First-principles data

[DFT (PBEsol)] As6In7P [R3m, #160], +2% [11-20] uniaxial strain, lateral dimensions fixed: lowest zone-center optical phonon frequency (negative if imaginary) = 24.78 1/cm
[r2SCAN meta-GGA] Al2BaMgZn [Imm2, #44]: reflectivity at 450 nm = 55 %, reflectivity at 550 nm = 58 %, reflectivity at 633 nm = 58 %, reflectivity at 650 nm = 58 %
[r2SCAN+U shifted to the HSE06 gap] CeO7U2 [C2/m, #12]: computed optical absorption onset relative to Eg = 0.26 eV, energy at which direct absorption first reaches 10 per micrometre = 2.14 eV, α_dir(589 nm) = 5.4 per μm, limiting efficiency of a 0.5-micrometre-thick solar cell based on the direct absorption spectrum = 18.3 %
[r2SCAN meta-GGA] GaHfZn [P-6m2, #187]: reflectivity at 450 nm = 45 %, reflectivity at 550 nm = 49 %, reflectivity at 633 nm = 49 %, reflectivity at 650 nm = 49 %
[r2SCAN+rVV10 shifted to the HSE06 gap] AuKPS2Se [C2/m, #12]: principal refractive index at 589 nm (axis inclined 23° to c) = 2.54, b-axis refractive index at 589 nm = 2.63, refractive index at 589 nm for light polarized at 48° to a = 2.64
[r2SCAN+rVV10] Si(100) covered by KYS2(10-11): separation work = 1.05 J m-2, shortest distance across the interface = 2.22 Å, interface dipole (ID) = -2.10 eV
[GW (G0W0 from LDA)] rock-salt AlN: computed minimum vertical band gap = 7.433 eV [experiment: AlN (F-43m): smallest direct gap = 5.93 eV (film, spectroscopic ellipsometry)]
[r2SCAN meta-GGA] Al3Ba2Si [Pmm2, #25]: Ba 5p PDOS per atom integrated over occupied states = 6.0, normalized first moment of the occupied Ba 5p projected density of states about EF = -13.72 eV, Al 3p PDOS per atom integrated over occupied states = 2.6, normalized first moment of the occupied Al 3p projected density of states about EF = -2.05 eV, Si 3p PDOS per atom integrated over occupied states = 3.4, normalized first moment of the occupied Si 3p projected density of states about EF = -2.35 eV
[r2SCAN meta-GGA] SrCaAg2As2 [P-3m1], at 300 K: third- to second-order force ratio F3/F2 in percent at classical thermal displacements = 22, percent of heat-carrying phonon scattering due to four-phonon processes = 16, coherence contribution to lattice thermal conductivity in percent = 8
[r2SCAN meta-GGA] Fe4Ni15Ru [P4/mmm, #123]: volume per atom = 11.0 Å^3/atom
[DFT (PBEsol)] Co3Rh5 [C2/m, #12]: bulk modulus K = 256 GPa
[r2SCAN+rVV10 with HSE06 band edges] monolayer BiOCl on In(101) (remark: this method failed a lab check: a barrier's change between two contacts, against spectra): EF − Ev at the interface = 3.846 eV
[r2SCAN meta-GGA] MgCd3Hg2Te6 [P3m1], +2.4% uniaxial strain along [1-100]: lowest zone-center optical phonon frequency (negative if imaginary) = 16.15 1/cm
[r2SCAN meta-GGA] IrKS2 [R3m, #160], under uniaxial strain of +1.5% in the [0001] direction: lowest zone-center optical phonon frequency (negative if imaginary) = 102.1 1/cm
[r2SCAN meta-GGA] Li2Al [Cmmm]: volume per atom = 16.4 Å^3/atom
[r2SCAN meta-GGA] C3CdCsN3S3 [P21/c, #14]: volume per atom = 22.5 Å^3/atom [experiment: volume = 21.99 Å³/atom (diffraction)]
[r2SCAN meta-GGA] Sr2ZnNpO6 [C2/m]: E_hull = 26 meV per atom, E_coh = 5.58 eV per atom, density ρ = 6.98 g/cc, formation energy with SOC = -2.959 eV per atom
[r2SCAN with HSE06 band edges] amorphous SiO2/Ir interface (remark: a learned potential made the glass; doubtful): EF − Ev at the interface = 4.35 eV
[r2SCAN+rVV10] cubic BN(110) covered by YH2(111): shortest distance across the interface = 1.28 Å, interface dipole (ID) = -1.72 eV
[r2SCAN meta-GGA] (11-21)-oriented GaNiZr surface [P-62m, #189], terminated by 2 Ni over 2 Zr: work function φ = 4.03 eV
[r2SCAN+rVV10 with HSE06 band edges] NbBO4(110)/SrAl4O7(100) junction: valence band offset ΔEv (positive if lower in SrAl4O7) = -1.23 eV, conduction band offset ΔEc (positive if lower in SrAl4O7) = -2.52 eV
[r2SCAN meta-GGA] AsSc2Sn [Cmcm, #63]: ε2^inter(3 eV) = 15, ε2^inter(5 eV) = 9.1
[PET-OMat-S (machine-learned potential)] Al8YZr3 [P3m1, #156]: bulk modulus K = 102 GPa
[r2SCAN meta-GGA] B3MnW3 [Cmcm, #63]: shear modulus = 194 GPa, Young's modulus (Y) = 482 GPa
[r2SCAN meta-GGA] Mg6STe4Se [C2] (remark: doubtful): electron band mass = 0.26 mₑ
[r2SCAN meta-GGA] La2S5Ti [Pnma, #62], T/K = 600: median free path of the heat carriers = 12 nm, κ-weighted median phonon speed = 2.7 km/s, median heat-carrier lifetime = 3.8 ps
[r2SCAN meta-GGA] Ba2IrMgO6 [Fm-3m, #225]: heat of formation = -2.31 eV per atom
[r2SCAN+rVV10] C7H8ClNO6 [P-1, #2]: Cl quadrupolar coupling constant CQ (absolute value) = 0.665 MHz, highest-frequency Cl NQR line = 0.372 MHz
[r2SCAN+rVV10] SnSe(111) (Cmcm) covered by In4Sn3O12(01-1): separation work = 0.77 J m-2, shortest distance across the interface = 2.18 Å, interface dipole (ID) = 0.40 eV
[r2SCAN meta-GGA] GdPd [Cmcm]: plasma frequency ωp = 4.39 eV, rms Fermi velocity ⟨v_F²⟩^(1/2) = 5.01 ×10⁵ m/s, interconnect figure of merit ρλ = 13.8 ×10⁻¹⁶ Ω m², smallest intraband plasma frequency = 3.61 eV, ħω_p (max) = 5.09 eV, product of resistivity and electron mean free path along the most favourable axis = 10.5 ×10⁻¹⁶ Ω m²
[r2SCAN shifted to the HSE06 gap] F6IrSr [C2/m, #12]: computed optical absorption onset relative to Eg = 0.09 eV, energy at which direct absorption first reaches 10 per micrometre = 2.38 eV, α_dir(589 nm) = 0.00 per μm, limiting efficiency of a 0.5-micrometre-thick solar cell based on the direct absorption spectrum = 6.4 %
[r2SCAN+rVV10] amorphous Ti48Ta25Ge20Nb7 oxide (remark: a learned potential made the glass; this method failed its lab check; its conductivities tend to be low): thermal conductivity (Allen-Feldman, 300 K) = 0.831 W m-1 K-1, 300 K thermal diffusivity = 0.355 mm²/s